{"compound": "TaW2Mo", "space_group": "Immm", "system": "4 GPa", "method": "PET-OMAD-S (machine-learned potential)", "mean atomic volume [Å³ per atom]": 15.8}
{"compound": "antiperovskite Ba3SnO", "system": "(001) plane strained biaxially by +3%", "method": "WC", "mean atomic volume [Å³ per atom]": 32.8, "measured": "unstrained Ba3SnO (Pm-3m): volume = 32.34 Å³/atom (diffraction)"}
{"compound": "Zr2AlN MAX phase", "method": "r2SCAN", "mean atomic volume [Å³ per atom]": 16.4}
{"compound": "Mg3ZnO4", "space_group": "I4/mmm", "method": "r2SCAN", "mean atomic volume [Å³ per atom]": 9.4}
{"compound": "La4Y4BiSb3", "space_group": "I4mm", "method": "r2SCAN+D3(BJ)+SOC", "mean atomic volume [Å³ per atom]": 31.2}
{"compound": "Bi3Se2S2", "space_group": "C2/m", "method": "PBEsol", "mean atomic volume [Å³ per atom]": 29.3}
{"compound": "Sr4PdBi8", "space_group": "Pmm2", "method": "r2SCAN+rVV10", "mean atomic volume [Å³ per atom]": 31.9}
{"compound": "Zr2Nb4Mn12Ga9C9", "space_group": "C2/m", "method": "PBEsol", "mean atomic volume [Å³ per atom]": 11.4}